Simulation summary

| Formula | Space group | Case | experimental value | Functional | Remark | Result |
|---|---|---|---|---|---|---|
| Fe2HfSi2 | I4/mmm | - | - | r2SCAN meta-GGA | - | perceptual lightness L* 79; a* value 0.00; CIE 1976 b* coordinate 8; CIELAB chroma C* 8 |
| AgCs4Br2Cl | P2/m | - | - | r2SCAN+rVV10 | - | conduction-band effective mass along the [101] axis 0.47 m_e; effective mass of electrons along the crystallographic b axis 0.56 m_e; conduction-band effective mass along the [10−1] axis 2.1 m_e |
| Ga2Ag2MgSr | P-3m1 | - | - | HSE06 hybrid DFT | without LO-TO splitting | highest phonon wavenumber at q = 0 (without LO–TO splitting) 211 cm^-1 |
| Al3Ga4Ag | C2/m | - | - | r2SCAN meta-GGA | - | elastic stiffness constant C11 116 GPa; elastic stiffness constant C12 54.4 GPa; elastic stiffness constant C13 41.4 GPa; elastic stiffness constant C22 96.8 GPa; elastic stiffness constant C23 65.8 GPa; elastic stiffness constant C33 98.8 GPa |
| chalcopyrite InAgS2 | I-42d | - | refractive index 2.5 (chalcopyrite) | r2SCAN meta-GGA | - | electronic dielectric constant 6.63; ε_ionic 3.07; index of refraction 2.58; double refraction 0.006; below-gap reflectance 0.194; α_e 15.3 Å³ per formula unit |
| SrY5Te6 | C2/m | - | - | r2SCAN+rVV10 | - | average Bader charge of Sr 1.36 e; average Bader charge of Y 1.64 e; average Bader charge of Te -1.60 e |
| HgMn2Ti3 | P4/mmm | (001) slab | - | r2SCAN meta-GGA | - | specific surface energy 1.38 J/m2 |
| LuOBr | R-3m | - | - | r2SCAN+rVV10 | - | magnitude of e²qQ/h at the O site 1.23 MHz; highest O NQR frequency 0.368 MHz; principal component of the electric field gradient at the bromine site 5.91 ×10²¹ V/m²; asymmetry parameter of the electric field gradient at Br 0.00; magnitude of e²qQ/h at the Br site 44.1 MHz; highest Br NQR frequency 22.1 MHz |
| amorphous La0.6Tm0.4O1.5 on 4H-SiC | - | - | - | r2SCAN with hybrid band edges | a learned potential made the glass; this method failed a lab check: barrier for electrons; 4f levels left out | electron barrier height 0.132 eV |
| bixbyite In2O3 | Ia-3 | Zn on In's site next to a vacancy of In | - | HSE06 hybrid DFT | - | metastable E(2-/3-) - E_VBM 2.47 eV; metastable E_CBM - E(2-/3-) 0.14 eV |
| ErNd2Cs3Se6 | C2/m | - | - | HSE06 hybrid DFT | 4f levels left out | calculated energy band gap 2.56 eV |
| HfBa4N4 | P-1 | - | - | r2SCAN meta-GGA | - | average Bader volume of Ba 26.8 Å3; average Bader volume of Hf 13.9 Å3; average Bader volume of N 20.0 Å3 |
| Tl2SiSe2S | C2/m | - | - | r2SCAN+rVV10 shifted to the HSE06 gap | - | b-axis refractive index at 589 nm 2.96; refractive index at 589 nm in a direction 15° from the a axis 3.06; refractive index at 589 nm at 48° to the c axis 3.28 |
| ZnRh2Sc2 | Immm | - | - | HISS | - | near-Fermi-level density of states (DOS, window half-width ≈ 0.2 eV) 0.363 states/eV per atom |
| AuPt4Ca | F-43m | (100) slab, Au-terminated, with 2 Pt beneath | - | r2SCAN meta-GGA | - | E_vac − E_F 5.16 eV |
| CsVBr3 | P63/mmc | at 300 K | - | r2SCAN+U+rVV10 | - | frequency at which the normalised accumulated lattice thermal conductivity reaches 50% 49 cm^-1; frequency at which the normalised accumulated lattice thermal conductivity reaches 90% 212 cm^-1 |
| NiAs-type CrSb | - | (10-11) slab, terminated by half a plane of Cr, with Sb beneath | - | r2SCAN meta-GGA | - | specific surface energy 1.11 J/m2 |
| SnSe | Imm2 | - | SnSe (Fm-3m): volume 27.27 Å³/atom (diffraction) | r2SCAN+rVV10 | - | volume per atom 26.8 Å³ per atom |
| ThTlLiCl6 | P-31c | - | - | r2SCAN+rVV10 | - | principal component of the electric field gradient at the thorium site 3.56 ×10²¹ V/m²; asymmetry parameter of the electric field gradient at Th 0.00; magnitude of e²qQ/h at the Th site 268 MHz; highest Th NQR frequency 80.4 MHz; principal component of the electric field gradient at the chlorine site -2.60 ×10²¹ V/m²; asymmetry parameter of the electric field gradient at Cl 0.92 |
| In8Ba8O19 | Cm | In monovacancy (V_In), 2a (0.75, 0, 0.33) | - | r2SCAN with HSE06 band edges | further charges may be stable | emission FWHM at 300 K for electron capture in charge state 0 0.53 eV |
| Co6Rh | C2/m | - | - | r2SCAN meta-GGA | - | cell parameter a 10.89 Å; b-axis length 2.557 Å; cell length c 6.172 Å; mass density 9.479 g/cc; average nearest-neighbor distance ⟨d_NN⟩ 2.481 Å; conventional unit-cell parameter β 111.5 deg |
| tetragonal AlGaAs2 (112) [zincblende (110)] with a cubic Cu3TaS4 (110) overlayer | - | - | - | r2SCAN+rVV10 with HSE06 band edges | - | valence band lineup (Cu3TaS4 measured from AlGaAs2) -0.72 eV; conduction band lineup (Cu3TaS4 measured from AlGaAs2) 0.37 eV |
| Hf3Br2Cl4 | P3m1 | -0.75% biaxial strain in the (0001) plane | - | HSE06+D3 | - | cell parameter a 3.330 Å; cell length c 20.75 Å; mass density 6.974 g/cc; average nearest-neighbor distance ⟨d_NN⟩ 2.603 Å; shortest Br nearest-neighbour distance 2.682 Å; maximum distance from Br to its first-shell neighbors 2.683 Å |
| film of Au (111) on Ta-terminated Ta2N (0001) (ε-Fe2N structure) | - | - | - | r2SCAN+rVV10 | - | work of separation 4.00 J/m2; adhesion energy W_ad (capped at twice the metal's surface energy) 2.45 J/m2; Young's contact angle 0 deg; metal–substrate distance 2.10 Å |